First-principles data

| crystal | symmetry | case | experiment | method | calculated E_gap [eV] |
|---|---|---|---|---|---|
| Rb2Ce2PuS6 | C2/m | - | - | HSE06 hybrid DFT | 0.88 |
| Sr2LiAgP2 | No. 25 | - | - | HSE06 hybrid DFT | 0.54 |
| Ag3P11 | Cm | - | - | GW (G₀W₀@r2SCAN) | 1.47 |
| Cs4HgCdSn2 | P42/m | - | - | an optimally tuned hybrid with spin-orbit coupling | 1.01 |
| Li2Nb(PO4)2 | No. 58 | - | - | HSE06 hybrid DFT | 2.21 |
| Ti2Al3 | No. 43 | - | - | r2SCAN meta-GGA | 0.00 |
| Ba2BiTaO6 | C2/m | +1.5% uniaxial strain along [001] | Ba2BiTaO6 (R-3): band gap = 3.2 eV (film, 40 nm, optical absorption) | CAM-B3LYP | 6.34 |
| AgHg2AlSe3S | No. 8 | - | - | MS0 | 0.45 |
| VPd4Cu3 | No. 123 | - | - | r2SCAN meta-GGA | 0.00 |
| Na3Ba2CaP2Sb | Amm2 | - | - | HISS | 1.80 |
| ScCoNiP2 | No. 119 | - | - | r2SCAN meta-GGA | 0.00 |
| Sr2BiNbO6 | R-3 | - | - | DFT-LDA | 1.87 |
| BeIn2S4 | No. 121 | - | - | r2SCAN meta-GGA | 2.18 |
| PuRuAsH2 | Cmcm | - | - | r2SCAN meta-GGA | 0.00 |
| Li11Ni5Ge4O17F3 | No. 2 | - | - | r2SCAN meta-GGA | 2.29 |
| ScPaS3 | No. 63 | - | - | HSE06 hybrid DFT | 0.20 |
| Rb3Co2F7 | No. 139 | - | - | HSE06 hybrid DFT | 5.13 |
| InCl | Cmcm | +1.5% biaxial strain in the (001) plane, other dimensions held | - | HSE06 hybrid DFT | 1.87 |
| Cs5InBr6 | No. 12 | - | - | HSE06 hybrid DFT | 4.53 |
| Rb3CaCr2Br9 | No. 164 | - | - | HSE06 hybrid DFT | 1.57 |
| AgMgGaSe3 | No. 8 | - | - | HSE06 hybrid DFT | 1.26 |
| PdS2 | No. 58 | - | PdS2 (Pbca): band gap = 0.7 eV | r2SCAN meta-GGA | 0.00 |
| MgMnSnO4 | No. 74 | - | - | HSE06 hybrid DFT | 1.65 |
| ZrScInAl | No. 139 | - | - | HSE06 hybrid DFT | 0.00 |